Simulation summary

Crystal & Space group & System & Method & Remark & Result & measured \\
\hline
Ga2B3N4As & Imm2 & - & r²SCAN+D3(BJ) & - & volume 10.3 Å³ per atom & - \\
Mg2InPN4 & Pmn21 & C on N's site, site 2a at 0 0.39 0.08 & r²SCAN with HSE06 band edges & - & unpaired-spin count for q = +1 2; unpaired-spin count for q = 0 1; unpaired-spin count for q = -1 0.00 & - \\
Ho3TlN & Pm-3m & (210) surface & r2SCAN meta-GGA & - & surface energy γ 1.51 J m-2 & - \\
RuIr2Cu2Al4 & C2 & Au substituting for Ru, 1 in 4 & DFT-LDA & - & DOS within ~0.4 eV of EF 0.586 states/eV per atom & - \\
YZr2N3 & P-3m1 & - & r2SCAN meta-GGA & - & elastic constant C11 430 GPa; elastic constant C12 120 GPa; elastic constant C13 138 GPa; elastic constant C33 427 GPa; elastic constant C44 171 GPa; elastic constant C14 22.7 GPa & - \\
C8H9F8N4NiSb & P4/nmm & - & r²SCAN+rVV10 & - & basal-plane hole effective mass 15 m0 & - \\
Sr2GeO4 & Ama2 & -3% biaxial strain in the (010) plane & DFT (PBEsol) & without LO-TO splitting & top zone-centre optical mode 749 cm^-1 & - \\
NiPdCuGa & F-43m & - & r2SCAN meta-GGA & - & small-sphere absorption in water over the 400–700 nm range 23 μm²/μm³; small-sphere absorption in water over the 700–1350 nm range 6.3 μm²/μm³ & - \\
CaMnF6 & Fm-3m & - & r²SCAN+U & - & formation energy from the elements -3.20 eV atom⁻¹ & - \\
ZrCuAgZn & F-43m & - & r2SCAN meta-GGA & - & unscreened Drude plasma frequency ħω_p 4.39 eV; lowest volume plasmon energy Ep 13.69 eV; −ε1/ε2 at 633 nm 0.03; solar absorptance of an opaque sample 47 %; luminous transmittance T_lum for a 10 nm thin film 35 %; average interband ε₂ between 800 and 2500 nm 27 & - \\
RbBa2IrO4 & I4/mmm & - & r²SCAN shifted to the HSE06 gap & - & ordinary index no at 589 nm (E ⊥ c) 2.22; refractive index along the c axis at 589 nm 2.05 & - \\
C15H9BrCl2O & P-1 & - & r²SCAN+rVV10 & - & elastic constant C11 20.8 GPa; elastic constant C12 9.2 GPa; elastic constant C13 6.9 GPa; elastic constant C22 16.2 GPa; elastic constant C23 10.1 GPa; elastic constant C33 39.7 GPa & - \\
NaFe2I2Br6 & P-1 & - & r²SCAN+U+rVV10 & - & formation energy from the elements -0.67 eV atom⁻¹ & - \\
HfSnSe4 & P-3m1 & +2% biaxial strain in the (0001) plane & DFT-LDA & - & E(ε) − E(0) 7.977 meV atom⁻¹; average in-plane stress (tensile positive) 2.641 GPa & - \\
TiSi4C5 & I-4 & - & r2SCAN meta-GGA & - & softest optical mode frequency at q = 0 (negative if unstable) 297.6 cm^-1 & - \\
Li8TaNb7O24 & R3 & vacancy on the oxygen sublattice, site 9b at 0.02 0.67 0.22 & r²SCAN with HSE06 band edges & further charges may be stable & E_ZPL (hole capture, initial charge +1) 3.99 eV; relaxation energy E_rel (hole capture, initial charge +1) 0.53 eV; mean phonon energy Eph for capture of a hole by the +1 charge state 75 meV; peak emission energy Eem for hole capture at charge +1 (if radiative) 3.45 eV & - \\
Sr3Ge2As4 & P21/c & - & r²SCAN+rVV10 & - & modulus of rigidity (G) 33.4 GPa; Young's modulus (Y) 81.7 GPa; Poisson's ratio ν 0.22; density ρ 4.81 g cm⁻³; incompressibility K 48.7 GPa; elastic anisotropy index Aᵁ 0.67 & - \\
TlGeON & Pca21 & - & r²SCAN+rVV10 & - & size of the N NMR quadrupolar coupling CQ 2.75 MHz; highest-frequency N NQR line 2.10 MHz & - \\
V4Ge2C & Pbam & - & r2SCAN meta-GGA & - & zz component of the Ge electric-field-gradient tensor in its principal axis system -11.1 ×10²¹ V/m²; Ge quadrupolar asymmetry parameter ηQ 0.30; size of the Ge NMR quadrupolar coupling CQ 52.8 MHz; highest-frequency Ge NQR line 8.73 MHz; zz component of the C electric-field-gradient tensor in its principal axis system -0.22 ×10²¹ V/m²; C quadrupolar asymmetry parameter ηQ 0.40 & - \\
LiYGe & P-62m & - & r2SCAN meta-GGA & - & magnetic moment 0.00 μB/atom & - \\
Mg3AsN & P4/mbm & valence-band holes & HSE06 + spin-orbit coupling & - & (S²σ/τ)_max at room temperature subject to abs(S) ≥ 100 μV/K 4.8 ×10¹⁰ W/(m K² s); (S²σ/τ)_max at T = 600 K subject to abs(S) ≥ 100 μV/K 18 ×10¹⁰ W/(m K² s) & - \\
Ba2ScBiO6 & P4/mmm & P4/mmm order with 67% unlike pairs & r²SCAN0 & - & calculated band gap 3.06 eV & - \\
SrSnV2O8 & C2/c & - & r2SCAN meta-GGA & - & highest infrared-active longitudinal optical mode frequency 1000 cm^-1 & - \\
Sr3NiO4 & Pnma & - & the Bethe-Salpeter equation (on r²SCAN's bands) & - & S1 exciton binding energy (BSE) 1.701 eV; energy separation from S1 to the first bright excitonic state 1273 meV; energy difference ΔE between the first non-dark singlet state and the lowest singlet state 1107 meV; total oscillator strength of the first bright excitonic transition 0.12 per nm³; oscillator strength of the first bright exciton along its strongest polarization direction 0.4 per nm³; singlet–triplet energy gap ΔEST 746.3 meV & - \\
CdZnSeS & P3m1 & - & HSE06 hybrid DFT & - & calculated minimum direct band gap 2.24 eV; calculated fundamental gap including spin–orbit effects 2.16 eV & Cd0.5Zn0.5S0.5Se0.5 (wurtzite, P63mc): band gap = 2.45 eV (film, 300 K, optical transmission), band gap = 2.43 eV (film, 300 K, optical transmission) \\
Ir3Zn2Ga & Cmmm & - & r2SCAN meta-GGA & - & per-atom electron population of the occupied Ir(5d) states 8.3; EF-referenced center of mass of the occupied Ir 5d partial DOS -2.51 eV; per-atom electron population of the occupied Zn(3d) states 9.9; EF-referenced center of mass of the occupied Zn 3d partial DOS -6.94 eV; per-atom electron population of the occupied Ga(4s) states 1.1; EF-referenced center of mass of the occupied Ga 4s partial DOS -7.82 eV & - \\
SrTi2O5 & C2 & - & GW (G0W0@r²SCAN) & - & calculated minimum direct band gap 4.63 eV; quasiparticle weight at the valence band maximum 0.74; quasiparticle weight at the conduction band minimum 0.76; calculated fundamental gap including spin–orbit effects 3.97 eV; calculated lowest direct bandgap including spin-orbit interaction 4.63 eV & - \\
AuPF6 & Fm-3m & - & SevenNet-l3i5 (machine-learned potential) & - & single-crystal elastic constant C11 25.80 GPa; single-crystal elastic constant C12 32.48 GPa; single-crystal elastic constant C44 0.66 GPa & - \\
La3Rh2Ga2 & Pbcm & - & r2SCAN meta-GGA & - & Rh–Ga nearest-neighbor distance 2.62 Å; La–Rh nearest-neighbor distance 2.86 Å; La–Ga nearest-neighbor distance 3.12 Å & - \\
ordered GeSe0.5S0.5 & P21/m & - & HSE06 hybrid DFT & - & calculated minimum direct band gap 1.57 eV & GeSe0.5S0.5 (alloy, Pnma): smallest direct gap = 1.38 eV (polarised absorption and photoreflectance) \\
Ca2MgPd3Ge4 & P-4m2 & - & r2SCAN meta-GGA & - & electronic density of states at the Fermi level N(EF) 0.46 per eV per atom & - \\
FeTeCl7 & P1 & at 8 GPa & r²SCAN0 & - & highest spin magnetic moment among all atomic sites 4.026 μ_B & - \\